Task: estimate the PBE result for La<sub>3</sub>B<sub>12</sub>O<sub>2</sub> (I4/mmm, No. 139).
Answer: highest magnetic moment on any atom 0.20 μB, magnetisation μ<sub>0M</sub> 0.00 T, abs((N_↑ − N_↓)/(N_↑ + N_↓)) at E<sub>F</sub> 0.0 % and FM stabilisation energy against the most favourable competing order -45 meV per magnetic atom

Task: estimate the r2SCAN result for B2 IrGa.
Answer: average volume per atom 13.9 Å^3/atom
Experiment gives IrGa (Pm-3m) a volume of 13.55 Å³/atom (diffraction).

Q: What does PBE give for ZnB2O4 (zinc metaborate) (#7)?
A: The magnetization M is 0.00 μB/atom.

Task: estimate the r2SCAN result for BaAg<sub>2</sub>SnS<sub>4</sub> (I222, No. 23).
Answer: ρ 4.90 g/cc, formation energy with respect to competing phases -44 meV per atom and E<sub>coh</sub> per atom 3.79 eV atom⁻¹
As measured, BaAg2SnS4 (I222) has a density of 5.003 g/cm³ (orthorhombic, single crystal, X-ray density).

Q: What does HSE06 give for Li<sub>3</sub>Al<sub>2</sub>Nb<sub>3</sub>O<sub>12</sub> (R3, No. 146)?
A: The calculated min. direct gap is 4.77 eV.

Q: What does r2SCAN+U give for Co3TiO5 (C2)?
A: The ρ is 5.45 g/cc.

Task: estimate the SevenNet-0 (machine-learned potential) result for LiO<sub>3</sub>Br (R3m, No. 160).
Answer: bulk modulus K 17 GPa

Q: What does HSE06 give for Zn(IO3)2 (P3)?
A: The calculated bandgap energy is 4.56 eV.
In experiments on Zn(IO3)2 (P21), the optical gap is 3.9 eV (at room temperature, by optical absorption).